formula  symmetry  method  result  experimental value
AgHfCl6  C2/m, no. 12  HSE  sizes of the largest moments within atomic spheres (Ag) 0.39 μB; sizes of the largest moments within atomic spheres (Cl) 0.13 μB  -
zinc-blende boron arsenide  -  HSE06+D3  theoretical band gap 1.79 eV  band gap = 1.83 eV (zincblende, single crystal, UV-Vis transmission)